{"compound": "orthorhombic LuSeI", "space_group": "Pmmn, orthorhombic", "method": "r2SCAN+rVV10", "volume [Å³/atom]": 33}
{"compound": "monoclinic Pb2Sn2Se2TeS", "space_group": "Cm, monoclinic", "system": "[010] axis strained uniaxially by -1.6%", "method": "r2SCAN0", "remark": "doubtful: the cells may differ in a second way, such as a distortion that only some of them made, so their differences needn't come from the stated change", "volume [Å³/atom]": 30}
{"compound": "cubic MgTaRh2", "space_group": "Fm-3m, cubic", "method": "SG4", "volume [Å³/atom]": 15}
{"compound": "monoclinic Sr2InGe", "space_group": "P21/m, monoclinic", "method": "DFT (r2SCAN)", "volume [Å³/atom]": 33}
{"compound": "monoclinic CuAgGeS2Te", "space_group": "Cm, monoclinic", "system": "(010)-plane biaxial strain: +1.5%", "method": "r2SCANh", "volume [Å³/atom]": 23}
{"compound": "Sc5GaSb3", "space_group": "Pnma", "method": "DFT (r2SCAN)", "volume [Å³/atom]": 23}
{"compound": "zinc-blende SiGe", "system": "[001] axis strained uniaxially by -1%", "method": "PET-OMat-S (machine-learned potential)", "volume [Å³/atom]": 22}
{"compound": "triclinic TlSr2OsO6", "space_group": "P1, triclinic", "method": "DFT (r2SCAN)", "volume [Å³/atom]": 15}
{"compound": "trigonal Ba3Zr2PbO9", "space_group": "P-3m1, trigonal", "method": "DFT (r2SCAN)", "volume [Å³/atom]": 15}
{"compound": "AgIn0.25Ga0.75Se2", "space_group": "I-42d", "system": "random alloy", "method": "r2SCAN+rVV10", "volume [Å³/atom]": 25}
{"compound": "hexagonal Mg4IrPtSi2", "space_group": "P-6m2, hexagonal", "method": "DFT (r2SCAN)", "volume [Å³/atom]": 17}
{"compound": "cubic perovskite MgTlF3", "system": "at 8 gigapascals", "method": "DFT (LDA)", "volume [Å³/atom]": 12}
{"compound": "tetragonal La5IrSe4", "space_group": "I4/mmm, tetragonal", "method": "DFT (r2SCAN)", "volume [Å³/atom]": 28}
{"compound": "TlNiO3", "space_group": "Pnma", "experimental value": "TlNiO3 (P21/c): volume = 10.66 Å³/atom (diffraction)", "method": "r2SCAN+U", "volume [Å³/atom]": 11}
{"compound": "monoclinic Cs2CePa2Se6", "space_group": "C2/m, monoclinic", "method": "r2SCAN+rVV10", "volume [Å³/atom]": 37}
{"compound": "triclinic C8H20Cu2I2N4S4", "space_group": "P-1, triclinic", "system": "at 0.5 gigapascals", "experimental value": "C8H20Cu2I2N4S4 (P-1) at ambient pressure: volume = 12.75 Å³/atom (296 K, diffraction)", "method": "rVV10", "volume [Å³/atom]": 12}
{"compound": "Mg2VO4", "space_group": "I41/amd", "method": "r2SCAN+U", "volume [Å³/atom]": 10}
{"compound": "monoclinic TlPbO(AsO4)", "space_group": "C2/c, monoclinic", "method": "DFT (r2SCAN)", "volume [Å³/atom]": 15}
{"compound": "PtCo2Ni2Si10", "space_group": "R3m", "method": "DFT (LDA)", "volume [Å³/atom]": 13}
{"compound": "rhombohedral Ge5SSeTe3", "space_group": "R3m, rhombohedral", "method": "DFT (PBEsol)", "remark": "doubtful: two programs disagree under PBEsol", "volume [Å³/atom]": 31}
{"compound": "cubic YPtPdIn", "space_group": "F-43m, cubic", "method": "hybrid DFT (HSE06)", "volume [Å³/atom]": 19}
{"compound": "tetragonal LaGa4", "space_group": "I4/mmm, tetragonal", "method": "DFT (r2SCAN)", "volume [Å³/atom]": 20}
{"compound": "orthorhombic NiAu2CuSn2", "space_group": "Immm, orthorhombic", "system": "at 8 gigapascals", "method": "vdW-DF", "volume [Å³/atom]": 18}
{"compound": "tetragonal CaSiAs2", "space_group": "I-42d, tetragonal", "method": "hybrid DFT (HSE06)", "volume [Å³/atom]": 24}
{"compound": "tetragonal Cs3RbPb2Si2", "space_group": "I-4c2, tetragonal", "method": "DFT (r2SCAN)", "volume [Å³/atom]": 43}
{"compound": "tetragonal ZrPtCu", "space_group": "I4mm, tetragonal", "method": "DFT (r2SCAN)", "volume [Å³/atom]": 16}
{"compound": "tetragonal K3In5Se8", "space_group": "P422, tetragonal", "method": "r2SCAN+rVV10", "volume [Å³/atom]": 28}
{"compound": "monoclinic Sr2Mg2SiGa", "space_group": "P21/m, monoclinic", "method": "DFT (PBEsol)", "volume [Å³/atom]": 26}
{"compound": "monoclinic Rb3AlSe3", "space_group": "C2/m, monoclinic", "method": "r2SCAN+rVV10", "volume [Å³/atom]": 34}
{"compound": "monoclinic ScPd4Sn", "space_group": "C2/m, monoclinic", "method": "DFT (r2SCAN)", "volume [Å³/atom]": 16}
{"compound": "monoclinic TlMn3(BO3)4", "space_group": "C2, monoclinic", "method": "r2SCAN+U", "volume [Å³/atom]": 10}
{"compound": "BaZnSbF", "space_group": "P4/nmm", "experimental value": "volume = 24.08 Å³/atom (293 K, diffraction)", "method": "DFT (r2SCAN)", "volume [Å³/atom]": 24}